First-principles data

sodium nitride NaN₃ in I4/mcm by DFT (PBEsol) → crystallographic density D_x 2.16 g/cc [experiment: NaN3 (F5_1, trigonal, R-3m): density 1.846 g/cm³]
SrMgSbF in P4/nmm by DD-r²SCANH with spin-orbit coupling → calculated band gap E_g 2.0 eV
LiNiO2 in P21/c, double counting: following, kelvin: 600 by PBEsol+DMFT at 600 K, paramagnetic → paramagnetic bandgap E_g calculated with DMFT 0.0 eV, largest dynamically screened local magnetic moment along a single axis in the paramagnetic phase (DMFT) 1.0 μB, largest unscreened (instantaneous) local moment along one axis within DMFT 1.36 μB [experiment: LiNiO2 (R-3m): band gap 0.4 eV (powder)]
Ca₂NbO₃N in Pca2₁ by DFT (r2SCAN) → crystallographic density D_x 4.12 g/cc, ΔE vs. competing phases 15 meV per atom, atomisation energy per atom 6.14 eV atom⁻¹
TiPdSn intermetallic in F4̄3m, on the lattice of HfPdSn by GW (G0W0@PBE) → calculated band gap E_g 0.5 eV
indium gallium sulfide InGa₃S₄ in P3m1 by PET-MAD-S 1.6+D3(BJ) (machine-learned potential) → lowest zone-centre optic mode frequency (negative when imaginary) 23.38 1/cm
GaAlP2 in P-4m2, +3.6% biaxial strain in the (110) plane by DFT (r2SCAN) → m_e* 0.34 m₀
K2AuAs in Cmcm, gap: HSE06, wavelength: 589, thickness: 500 by r²SCAN+rVV10 with independent particles and HSE06's gap → spread in the absorption edge across light polarizations 0.52 eV, α at λ = 589 nm 1.46 per μm, theoretical maximum solar cell efficiency for a film 500 nm thick 19.7 %, high-frequency dielectric constant ε_∞ in the independent-particle approximation 7.17
cesium lithium tin arsenide CsLiSnAs₂ in I4̄m2 by DFT (r2SCAN) → crystallographic density D_x 4.76 g/cc, ΔE vs. competing phases -28 meV per atom, atomisation energy per atom 2.84 eV atom⁻¹
potassium gold sulfide KAu₃S₂ in P6₃/mmc by DFT (r2SCAN) → ε_∞ 4.97, lowest optical phonon frequency -33 1/cm, highest phonon frequency at Γ with the non-analytical term correction 351 1/cm
LuRu4B4 in I41/acd by DFT (r2SCAN) → crystallographic density D_x 10.08 g/cc, ΔE vs. competing phases -4 meV per atom, atomisation energy per atom 6.55 eV atom⁻¹, density of states at the Fermi level 0.78 per eV per atom [experiment: density 10.03 g/cm³ (measured density)]
PbSnCl2F2 in Pmn21 by r²SCAN+rVV10 → total magnetic moment per atom 0.0 Bohr magnetons per atom